Ca3Y4Te5Br8 in C2/m was studied in r²SCAN+rVV10, where its average volume per atom equals 34.0 A^3/atom.
BaNb4O6 in P4/mmm was studied in r2SCAN, where its average volume per atom equals 13.1 A^3/atom.
Within r2SCAN, ZrAmLi<sub>4</sub>N<sub>4</sub> in P-3m1 is found to have an average volume per atom of 10.8 A^3/atom.
Within r2SCAN, HgBr<sub>2</sub> in P4<sub>2</sub>/mnm is found to have an average volume per atom of 34.1 A^3/atom. Measurements on HgBr2 (Cmc21) find a volume of 32.73 Å³/atom (diffraction).
Within PBE, LaAuBi2 in P4/nmm is found to have an average volume per atom of 28.4 A^3/atom.
Within r2SCAN, Mo5Re2Os in Pmm2 is found to have an average volume per atom of 15.3 A^3/atom.
B<sub>2</sub>PSb in P-4m2 (at a pressure of 8 GPa) was studied in rSCAN, where its average volume per atom equals 13.8 A^3/atom.
Within revPBE, Ag in Fm-3m (biaxial ε<sub>∥</sub> = -1.5%, (001) plane) (remark: doubtful: the k-mesh, or the interpolation on it, may be too coarse) is found to have an average volume per atom of 18.1 A^3/atom. Experiment gives unstrained Ag (Fm-3m) a volume of 17.06 Å³/atom (diffraction).